First-principles data

According to r2SCAN, Na3PdAs3 (C2/m) has an interband ε_2 at 3 eV of 7.0 and an interband ε_2 at 5 eV of 6.3.

At the GFN1-xTB (tight binding) level, AuAg8 (I4/mmm) (biaxial ε_∥ = +1.5%, (001) plane) shows a volume of 19.1 A^3/atom.

According to HSE06, SrCuSb (P6_3/mmc) has a computed E_g^dir of 0.97 eV and a computed SOC-corrected band gap of 0.22 eV.

According to r2SCAN, double hexagonal close-packed Ce (P6_3/mmc) has a G of 28.1 GPa, a Young's modulus of 67.2 GPa, a Poisson ratio of 0.20, a crystallographic density D_x of 9.01 g cm⁻³, a bulk modulus of 36.7 GPa and a universal elastic anisotropy (A_U) of 0.50. Measurements on Ce (Fm-3m) find a shear modulus of 13.5 GPa (CRC handbook value) and a Young's modulus of 33.6 GPa (CRC handbook value). Measurements on Ce (cubic) find a density of 6770 kg/m³ (293 K). Measurements on Ce (γ, Fm-3m) find a bulk modulus of 21.5 GPa (298 K). Measurements on Ce (γ, fcc, Fm-3m) find a Poisson's ratio of 0.248 (298 K).

At the r2SCAN+rVV10 level, C6H5K2NaO7 (P-1) shows an electron effective mass at 5° from the b axis of 1.3 m_0, an electron effective mass at 20° from [101] of 2.6 m_0 and an electron effective mass at 23° from [10−1] of 5.4 m_0.

According to r2SCAN, Y4AlSeS2 (P2/m) has a resistivity–mean free path product along the worst axis of 28.9 ×10⁻¹⁶ Ω m².

According to r2SCAN, Sc2PtGa2 (P4/mbm) has a lightness (L*) of 73, a colour parameter a* of -1, a b* value of -2 and a CIELAB chroma C* of 2.

At the PET-OMat-S (machine-learned potential) level, Cd5Ir6Al (Immm) shows an E_form of 0.11 eV per atom.

At the PET-MAD-S 1.6+D3(BJ) (machine-learned potential) level, a neutral Se self-interstitial in Zr2Pt3S5Se5 (P3m1) (45-atom host supercell, chemical potentials taken from the elemental phases) shows an E_f of 1.69 eV.

According to HSE06, Sr4PbO5 (C2/m) has a computed E_g^dir of 3.90 eV.

According to rVV10, AlSiSe (R-3m) has a direction-averaged hole mass m_h (harmonic mean) of 0.301 m_0, a Voigt–Reuss–Hill shear modulus of 22.33 GPa, a Hill-averaged Young's modulus of 56.41 GPa, a C11 of 110.7 GPa and a C12 of 30.99 GPa.

According to r2SCAN+U and HSE06, RbVO(PO4) (P212121) has a static dielectric constant κ of 5.4.

At the HSE06 level, Sn (Cmcm) (biaxial ε_∥ = +1.5%, (001) plane) (remark: doubtful: the k-points may have missed a band edge, or a crossing of bands) shows a computed minimum direct band gap of 0.474 eV. When unstrained Sn (α (gray tin), Fd-3m) is measured, the band gap is 0.0 eV (zero-gap).

At the r2SCAN level, LuPt (Pnma) shows an E_form of -1.38 eV per atom. Measurements on it find a formation enthalpy of -236.8 kJ/mol (298 K, high temperature calorimetry).

At the r2SCAN level, SrCa3S4 (P4/mmm) (-0.75% uniaxial strain along [110]) shows an average strain perpendicular to the loading direction of 0.109 %.

At the r2SCAN+rVV10 level, Tl2InGaTe4 (P4/nbm) shows an E_form of -0.45 eV per atom.